Computed values

Within DD-RSH-CAM, S vacancy in Cu2HgSiS4 in Pmn21 (site 2a at 0 0.36 0.09) is found to have a (0/−) thermodynamic transition level above the valence band edge of 1.76 eV, a (0/−) thermodynamic transition level below the conduction band edge of 0.38 eV, a (−/2−) thermodynamic transition level above the valence band edge of 2.10 eV and a (−/2−) thermodynamic transition level below the conduction band edge of 0.04 eV. A neutral missing Sc atom in Sn3Pt2Sc3 in P31m (24-atom cell, chemical potentials of the pure elements) was studied in PET-MAD-S 1.6 (machine-learned potential), where its formation enthalpy equals 2.81 eV. Within r2SCAN, Al4GaCa5Si5 in P-6m2 is found to have a compression modulus of 59 GPa. Within r2SCAN, SiPN3 in Cc is found to have an upper limit of the energy barrier to polarisation reversal of 411 meV atom⁻¹, an upper limit on the intrinsic ferroelectric switching field Esw of 102 MV/cm and an energy of the nonpolar reference structure relative to the polar phase of 411 meV atom⁻¹. Within r2SCAN, GaNi2Y2 in Cmmm is found to have a real part of the relative permittivity at 633 nm of -5.7 and an imaginary permittivity ε″ at 633 nm of 18. Within r2SCAN+rVV10 with HSE06 band edges, monoclinic HfSe3(001) with a tetragonal ThOTe(001) overlayer is found to have a VBO (ThOTe relative to HfSe3) of 0.288 eV and a CBO (ThOTe relative to HfSe3) of 0.00306 eV. Within r2SCAN+rVV10, P63/mmc Zr3Al3C5(0001) on Fm-3m HfC(100) is found to have a work per unit area to separate the interface into two free surfaces of 2.17 J/m^2, a shortest interfacial contact distance of 1.94 angstrom and a ΔΦ (Zr3Al3C5 relative to HfC) of -1.47 eV. LaScPt2Si2 in P-3m1 was studied in r2SCAN, where its minimum platinum–silicon bond distance d_min equals 2.48 angstrom, its minimum scandium–platinum bond distance d_min equals 2.84 angstrom and its minimum lanthanum–silicon bond distance d_min equals 3.29 angstrom. Within r2SCAN+U+rVV10, Mn5SnO12 in C2/m is found to have a bulk-to-shear modulus ratio of 1.49, a vl of 5.46 km/s, a vt of 3.25 km/s, a mean sound speed of 3.60 km/s, a T_Debye of 484 K and a minimum phonon thermal conductivity of 1.4 W/(m·K). Within r2SCAN+U+rVV10, CrAgF6 in P-1 is found to have an energy above hull (E_hull) of 0.0 meV atom⁻¹ and a theoretical density of 4.59 g/cm^3. CoMnSc2O6 in P21/c (at 600 K) was studied in r2SCAN+U, where its median free path of the heat carriers equals 6.3 nm, its median vg of heat-carrying phonons equals 3.7 km/s and its median phonon lifetime (heat-carrying modes) equals 1.5 ps. Within r2SCAN+U, Mg14CoFeO16 in P4/mmm is found to have a compression modulus of 169 GPa. Within r2SCAN+rVV10 with HSE06 band edges, antisite Te on the Zn sublattice in BeZn3Te4 in I-42m (lattice site 2a (0 0 0), growth environment most favourable for its incorporation) is found to have a defect formation energy of the +2 charge state for EF at the valence band edge of 1.20 eV, a defect formation energy of the +1 charge state for EF at the valence band edge of 1.28 eV, a defect formation energy of the 0 charge state for EF at the valence band edge of 1.83 eV, a defect formation energy of the -1 charge state for EF at the valence band edge of 3.27 eV and a defect formation energy of the -2 charge state for EF at the valence band edge of 4.85 eV. Ag2Ca4N in I41/amd was studied in r2SCAN, where its single-crystal elastic constant C11 equals 89.2 GPa, its single-crystal elastic constant C12 equals 27.2 GPa, its single-crystal elastic constant C13 equals 28.8 GPa, its single-crystal elastic constant C33 equals 63.7 GPa, its single-crystal elastic constant C44 equals 16.3 GPa and its single-crystal elastic constant C66 equals 18.9 GPa. Cd2HgBeS4 in R3m was studied in PBEsol, where its lowest optical-branch frequency at the BZ center (negative for an imaginary mode) equals 23.73 1/cm. Zn2SrN2 in P-3m1 was studied in HSE06, where its calculated VBM–CBM gap equals 1.65 eV. Measurements on it find a band gap of 1.6 eV (powder). Within r2SCAN, BiLaO2Se in P21/m (temperature: 300 K) is found to have a phononic part of the thermal conductivity of 3.0 W/(m·K), an isotopically pure κph of 3.0 W/(m·K), a lattice contribution to the thermal conductivity with 100 nm grains of 2.3 W/(m·K), a phonon thermal diffusivity of 1.7 mm²/s, a heat capacity at constant volume (Cv) of 1.75 MJ/(m³ K) and a heat-capacity-weighted mean anharmonic linewidth relative to frequency (%) of 3.2. PbGe2Si5 in Pmm2 was studied in HSE06, where its calculated VBM–CBM gap equals 0.42 eV. A missing Cu atom in GaCuSeS in I212121 (growth conditions giving the lowest defect formation energy) was studied in r2SCAN with HSE06 band edges, where its defect formation energy with EF halfway between the VBM and CBM equals -0.25 eV. Within r2SCAN+rVV10, C4H11NO6P2 in P-1 is found to have a principal EFG component Vzz at the N site of 3.33 ×10²¹ V/m², an electric field gradient asymmetry η at the nitrogen nucleus of 0.77, a N quadrupolar coupling constant CQ (absolute value) of 1.65 MHz and a frequency of the uppermost N NQR line of 1.55 MHz. 2H-WTe2 in P63/mmc was studied in rev-vdW-DF2, where its formation energy per atom equals -0.05 eV atom⁻¹. Experiment gives WTe2 (Pmn21) a formation enthalpy of -0.131 eV/atom (single crystal, 298.15 K, fluorine combustion calorimetry). Within r2SCAN, MnPd2As in Fm-3m is found to have a Mn-3d N(EF) per eV per Mn atom of 0.24, a Pd-4d N(EF) per eV per Pd atom of 0.26, an As-4s N(EF) per eV per As atom of 0.066 and an As-4p N(EF) per eV per As atom of 0.50. Within r2SCAN+rVV10, LaOTe2 in Cmcm is found to have an average volume per atom of 26.7 Å^3/atom. Within r2SCAN+D3(BJ), ordered HfTe0.5Se1.5 in Cm is found to have a calculated VBM–CBM gap of 0.21 eV.